First-principles data

ordered Mg₀.₂₅Zn₀.₇₅O (I4̄2m, no. 121), +2.4% biaxial strain in the (001) plane, other dimensions held; AM05; calculated band gap Eg: 1.31 eV [measured: Mg0.25Zn0.75O (alloy, P63mc): band gap = 3.83 eV (film, optical absorption)]
Eu₂Ge₂O₇ (C2/m, no. 12); r²SCAN; calculated density: 5.75 g cm⁻³; decomposition energy ΔEd (compound minus competing phases): 38 meV atom⁻¹; E_coh per atom: 5.39 eV atom⁻¹
LuAgCd₃Te₅ (P3m1, no. 156); r²SCAN+rVV10; calculated density: 6.34 g cm⁻³; decomposition energy ΔEd (compound minus competing phases): 31 meV atom⁻¹; E_coh per atom: 3.09 eV atom⁻¹
CsTl₂NbSe₄ (I4̄2m, no. 121); r²SCAN+rVV10; G: 7 GPa; Young's modulus (Y): 19 GPa
beta-Li₃N, +1.5% uniaxial strain along [1-100]; GGA-PBEsol; compression modulus: 66 GPa
CoNiO₂ (P2/m, no. 10), +2.4% biaxial strain in the (100) plane; PET-OMat-S (machine-learned potential); volume per atom: 9.9 Å3/atom
CsLiTe (P6₃/mmc, no. 194); HSE; magnetic moment: 0.00 μ_B/atom
MoFeCo₄Ga₂ (R3̄m, no. 166); r²SCAN; max. atomic moment: 3.03 μ_B; Js: 0.97 T; magnitude of the spin polarization at the Fermi level: 99 %; min(E_non-FM) − EFM: 45 meV per magnetic atom
ZrHg₃ (Pm3̄m, no. 221); GGA-PBEsol; ωln: 8.8 meV; intrinsic London penetration depth: 53 nm; ξ0 (clean limit): 418 nm; spread of SC gap Δ(k) over the FS: 55 %; electron–phonon coupling constant times mean square phonon energy: 64 meV²; defect-free depairing current density jdp: 8 MA/cm²
γ-LiBO₂; GW (G₀W₀@r²SCAN); calculated band gap Eg: 10.83 eV [measured: LiBO2 (P21/c): optical gap = 7.56 eV (vacuum-UV transmission cutoff)]
AgAl₃ (Pm3̄m, no. 221); PET-MAD-S 1.6 (machine-learned potential); volume per atom: 16.1 Å3/atom
Na₂Ag₂MgTe₃ (P6₃mc, no. 186); the Wannier-Mott model (on r²SCAN's masses and permittivity); Wannier-Mott exciton binding energy: 0.025 eV; a_exc (Wannier-Mott): 43.4 angstrom
CoAuTl2Al2 (R-3m); GGA-PBE; density of states within about 0.2 eV of the Fermi energy: 0.567 states/eV per atom
ordered Ga₀.₅Al₀.₅N (R3m, no. 160), +0.8% biaxial strain in the (0001) plane; GGA-PBEsol; compression modulus: 185 GPa
TiAl₂ (P3̄m1, no. 164); EAM (force field); volume per atom: 17.3 Å3/atom [measured: TiAl2 (Cmmm): volume = 16.09 Å³/atom (diffraction)]
LaGdI5Br (P1); r²SCAN; calculated density: 4.37 g cm⁻³; decomposition energy ΔEd (compound minus competing phases): 23 meV atom⁻¹; E_coh per atom: 3.71 eV atom⁻¹